DFT results

trigonal Mg$_3$CdZn$_4$Te$_8$ [P3m1] / DFT-PBEsol / cell volume per atom 30.7 Å3/atom
orthorhombic WRu$_3$ [Imm2], -3% strain applied along the [001] axis / DFT (r2SCAN) / cell volume per atom 14.0 Å3/atom
Ba2CrRuO6 [No. 225] / DFT (r2SCAN) / cell volume per atom 12.6 Å3/atom
tetragonal Ni$_2$ZnAl$_2$ [P4/mbm] / DFT (r2SCAN) / cell volume per atom 12.7 Å3/atom
orthorhombic Tb$_3$Co$_2$Zn$_3$ [Cmcm] / DFT (r2SCAN) / cell volume per atom 19.3 Å3/atom
trigonal Ru$_3$IrNi$_2$ [P3m1] / AM05 / cell volume per atom 12.6 Å3/atom
monoclinic Zr$_2$V$_4$Sn$_3$C$_3$ [C2/c] / DFT (r2SCAN) / cell volume per atom 15.0 Å3/atom
tetragonal Hf$_2$Cu$_3$Au [P4mm] / DFT (r2SCAN) / cell volume per atom 15.8 Å3/atom
orthorhombic TaNbC [Pnma] / DFT (r2SCAN) / cell volume per atom 13.9 Å3/atom
BaAu2O2 [I41/amd] / DFT (r2SCAN) / cell volume per atom 19.1 Å3/atom
tetragonal Hf$_2$CN [P4/mmm] / DFT (r2SCAN) / cell volume per atom 12.0 Å3/atom
monoclinic SnPbYI$_7$ [Cm] / DFT (r2SCAN) / cell volume per atom 42.5 Å3/atom
rhombohedral Mn$_3$Pt$_2$Fe$_3$ [R$\bar{3}$m] / MACE-MPA-0 (machine-learned potential) (remark: not the ground state) / cell volume per atom 13.5 Å3/atom
monoclinic Ti$_3$RhCo$_4$Ir$_4$ [P2/m] / hybrid DFT (HSE06) (remark: doubtful: the cell isn't fully relaxed) / cell volume per atom 13.7 Å3/atom
3R-MoSe$_2$ [R3m], +0.5% strain applied along the [1$\bar{1}$00] axis / rVV10 / cell volume per atom 21.3 Å3/atom
V6MoRu [P4/mmm] / DFT (r2SCAN) / cell volume per atom 13.4 Å3/atom
triclinic Ba$_2$TlInBr$_5$Cl [P1] / DFT-PBEsol / cell volume per atom 40.0 Å3/atom
cubic Zr$_4$Zn$_2$C [Fd$\bar{3}$m] / DFT (r2SCAN) / cell volume per atom 17.7 Å3/atom
CaAg2Ge2 [I4/mmm] / DFT (r2SCAN) / cell volume per atom 20.4 Å3/atom; vs lab value: volume = 20.49 Å³/atom (diffraction)
CsBe2H5 [P4132] / DFT (r2SCAN) / cell volume per atom 12.5 Å3/atom
rhombohedral LaNiCu$_2$ [R$\bar{3}$m] / DFT-PBEsol / cell volume per atom 17.6 Å3/atom
hexagonal Nb$_4$Co$_6$SiGe [P$\bar{6}$m2], 2/2 superlattice / DFT-PBEsol / cell volume per atom 12.6 Å3/atom
cubic SnSe [Pm$\bar{3}$m] / SCAN+rVV10 / cell volume per atom 24.4 Å3/atom; vs lab value: SnSe (Fm-3m): volume = 27.27 Å³/atom (diffraction)
SrAuSbTe3 [P21/m] / r2SCAN+rVV10 / cell volume per atom 31.1 Å3/atom